Simulation summary

HgCdC4N4S4 [I-4] by r2SCAN+SOC => calculated direct band gap 2.982 eV; vs expt.: band gap 3.27 eV